Simulation summary

Within revPBE+D3, ilmenite ferrous titanate is found to have a cell parameter a of 5.061 angstrom and a c of 13.942 angstrom. In experiments on it, a = 5.087, c = 14.092 Å (ilmenite, powder, hexagonal setting).
Within DFT (r2SCAN), CdZn2S2Te (Imm2) is found to have a cell parameter a of 4.048 angstrom, a b-axis lattice constant of 12.45 angstrom and a c of 5.724 angstrom.
Sn on the As site (SnAs) (site 1 of 3) in ScAs3S6 (P21/m) (on 1 of 12 sublattice sites) was studied in r2SCAN+D3(BJ), where its cell parameter a equals 10.92 angstrom, its b-axis lattice constant equals 3.543 angstrom, its c equals 11.33 angstrom, its ⟨d⟩ from the doped site to its 3 NNs equals 2.623 angstrom and its relative change in mean atomic volume equals 0.638 %.
Within DFT (r2SCAN), Mn substituting for Ti (4-fold site) in Ti3Si2 (P4/mbm) (1 in 18) is found to have a cell parameter a of 6.652 angstrom, a c of 3.398 angstrom, a ⟨d⟩ from the doped site to its 4 NNs of 2.611 angstrom and a relative change in mean atomic volume of -0.592 %.
Within DFT (r2SCAN), Cd5ZnS4Te2 (P3m1) is found to have a cell parameter a of 4.255 angstrom and a c of 21.00 angstrom.
Within rVV10, Sr3Cu2Sc2O5S2 (I4/mmm) is found to have a cell parameter a of 4.105 angstrom and a c of 26.165 angstrom. When it is measured, a = 4.07, c = 26.02 Å (powder X-ray diffraction).
Within DFT (r2SCAN), Cu substituting for Si in thortveitite (Sc2Si2O7) (C2/m) (16.7% Cu) is found to have a cell parameter a of 6.501 angstrom, a b-axis lattice constant of 8.583 angstrom, a c of 4.746 angstrom, a ⟨d⟩ from the doped site to its 4 NNs of 1.809 angstrom and a relative change in mean atomic volume of 1.604 %.
CO2 (Pbcn) (at 1 GPa) was studied in HSE06+D3, where its cell parameter a equals 4.698 angstrom, its b-axis lattice constant equals 6.212 angstrom, its c equals 5.778 angstrom, its crystallographic density Dx equals 1.734 g/cm³, its ⟨dNN⟩ equals 1.161 angstrom and its smallest first-neighbour distance of carbon equals 1.161 angstrom. In the lab, CO2 (solid, Pa-3) at ambient pressure shows a density of 1.627 g/cm³ (143 K).
Si on the Ge site (SiGe) in scheelite zirconium germanate (dopant: Si, 25%) was studied in DFT (r2SCAN), where its cell parameter a equals 4.846 angstrom, its c equals 10.58 angstrom, its ⟨d⟩ from the doped site to its 4 NNs equals 1.665 angstrom and its relative change in mean atomic volume equals -1.461 %.
tantalum trichloride (TaCl3) (C2/m) was studied in MS2, where its cell parameter a equals 6.191 angstrom, its b-axis lattice constant equals 9.818 angstrom, its c equals 6.803 angstrom and its beta equals 104.97 deg.
Sb substituting for P (site 2 of 4) in Ga3Al4P4As3 (R3m) (1 in 12) was studied in DFT (r2SCAN), where its cell parameter a equals 3.949 angstrom, its c equals 67.75 angstrom, its ⟨d⟩ from the doped site to its 4 NNs equals 2.592 angstrom and its relative change in mean atomic volume equals 1.687 %.
Within DFT (r2SCAN), P on the Se site (PSe) in MgZn5S5Se (P3m1) (on 1 of 4 sublattice sites) is found to have a cell parameter a of 3.857 angstrom, a c of 19.06 angstrom, a ⟨d⟩ from the doped site to its 4 NNs of 2.317 angstrom and a relative change in mean atomic volume of -0.607 %.
erbium orthophosphate (ErPO4) (I41/amd) was studied in DFT (PBEsol), where its cell parameter a equals 6.880 angstrom, its c equals 5.978 angstrom, its crystallographic density Dx equals 6.156 g/cm³ and its ⟨dNN⟩ equals 1.673 angstrom. In experiments on ErPO4 (I41/amd), a = 6.863, c = 6.007 Å (zircon).
Mn5Si3-type Y5Si3 was studied in r2SCAN+D3, where its cell parameter a equals 8.419 angstrom and its c equals 6.354 angstrom. When it is measured, a = 8.403, c = 6.303 Å.
rhombohedral antimony triiodide was studied in PBE+D3, where its cell parameter a equals 7.393 angstrom and its c equals 20.484 angstrom. When it is measured, a = 7.466, c = 20.89 Å (BiI3 type, rhombohedral, hexagonal axes).
Ga2Al2B3As7 (R3m) (under 5 GPa pressure) was studied in DFT (r2SCAN), where its cell parameter a equals 3.677 angstrom, its c equals 64.32 angstrom, its crystallographic density Dx equals 4.963 g/cm³, its ⟨dNN⟩ equals 2.201 angstrom, its smallest first-neighbour distance of aluminum equals 2.329 angstrom and its maximum first-shell Al–neighbour separation r_max equals 2.422 angstrom.